When Ta4RhNi (I422, No. 97) is calculated with r²SCAN (remark: without LO-TO splitting), the highest zone-center phonon frequency is 342 cm-1.
We ran r²SCAN on ZnPbP2 (I-42d, No. 122) (+3% biaxial strain in the (001) plane, other dimensions held) (remark: without LO-TO splitting) and found that its highest zone-center phonon frequency is 304 cm-1.
We ran HSE06 on Au3NbSe2Te2 (Cmm2) (remark: without LO-TO splitting) and found that its highest zone-center phonon frequency is 283 cm-1.
We ran r²SCAN on kesterite Cu2NiGeS4 (remark: without LO-TO splitting) and found that its highest zone-center phonon frequency is 347 cm-1.
When CaMgCo2F8 (Cmmm, No. 65) is calculated with r²SCAN+U (remark: has imaginary modes; without LO-TO splitting), the highest zone-center phonon frequency is 505 cm-1.
We ran r²SCAN on columbite-type CaNb2O6 (remark: without LO-TO splitting) and found that its highest zone-center phonon frequency is 907 cm-1. In experiments on it, the highest zone-centre phonon is 904 cm⁻¹ (powder, FT-Raman at room temperature).
We ran PBEsol on Ca2SnTe3 (Immm, No. 71) (remark: without LO-TO splitting) and found that its highest zone-center phonon frequency is 178 cm-1.
We ran PET-OMat-S (machine-learned potential) on Y2Au5P2 (P4/mmm, No. 123) (remark: without LO-TO splitting) and found that its highest zone-center phonon frequency is 361 cm-1.
When BaAl4Sb2O12 (I4/m, No. 87) is calculated with r²SCAN (remark: without LO-TO splitting), the highest zone-center phonon frequency is 830 cm-1.
We ran PBEsol on ordered Cd0.25Zn0.75O (R-3m, No. 166) (remark: without LO-TO splitting) and found that its highest zone-center phonon frequency is 501 cm-1.
When AgScSe2 (P3m1, No. 156) is calculated with PET-MAD-S 1.6 (machine-learned potential) (remark: without LO-TO splitting), the highest zone-center phonon frequency is 264 cm-1.
When BaYAuSe2S (Cmcm, No. 63) is calculated with r²SCAN+rVV10 (remark: has imaginary modes; without LO-TO splitting), the highest zone-center phonon frequency is 248 cm-1.
We ran HSE06 on MgPd2Ag (Fm-3m, No. 225) (remark: without LO-TO splitting) and found that its highest zone-center phonon frequency is 235 cm-1.
When Rb2KTlI4 (P2/m) is calculated with MACE-MPA-0 (machine-learned potential) (remark: without LO-TO splitting), the highest zone-center phonon frequency is 100 cm-1.
We ran rev-vdW-DF2 on Li2YBiTe4 (P2/m, No. 10) (remark: without LO-TO splitting) and found that its highest zone-center phonon frequency is 213 cm-1.
We ran r²SCAN on Sr2Bi3 (Immm) (on the lattice of Ba2Bi3) (remark: without LO-TO splitting) and found that its highest zone-center phonon frequency is 100 cm-1.